Within r²SCAN+rVV10, K3Pt2S4 [Cmcm, orthorhombic] is found to have a plasma frequency of 1.08 eV, a rms Fermi velocity of 1.74 ×10⁵ m/s, a resistivity times mean free path of 91.2 ×10⁻¹⁶ Ω m², a lowest plasma frequency of 0.27 eV, a highest plasma frequency of 1.77 eV and a resistivity times mean free path along best axis of 39.5 ×10⁻¹⁶ Ω m².
Within DFT (r2SCAN), NbW2Mo3 [Imma, orthorhombic] is found to have a plasma frequency of 7.03 eV, a rms Fermi velocity of 8.27 ×10⁵ m/s, a resistivity times mean free path of 8.73 ×10⁻¹⁶ Ω m², a lowest plasma frequency of 6.97 eV, a highest plasma frequency of 7.09 eV and a resistivity times mean free path along best axis of 8.57 ×10⁻¹⁶ Ω m².
TaSe2 [P-1] was studied in r²SCAN+rVV10, where its plasma frequency equals 2.41 eV, its rms Fermi velocity equals 4.23 ×10⁵ m/s, its resistivity times mean free path equals 37.8 ×10⁻¹⁶ Ω m², its lowest plasma frequency equals 1.25 eV, its highest plasma frequency equals 3.72 eV and its resistivity times mean free path along best axis equals 16.4 ×10⁻¹⁶ Ω m². In the lab, TaSe2 (P63/mmc) shows a plasma energy of 0.746 eV (single crystal, along c, polarised reflectivity).
Ca6PdAg2 [Immm, orthorhombic] was studied in DFT (r2SCAN), where its plasma frequency equals 2.54 eV, its rms Fermi velocity equals 3.46 ×10⁵ m/s, its resistivity times mean free path equals 28.3 ×10⁻¹⁶ Ω m², its lowest plasma frequency equals 2.31 eV, its highest plasma frequency equals 2.69 eV and its resistivity times mean free path along best axis equals 26.5 ×10⁻¹⁶ Ω m².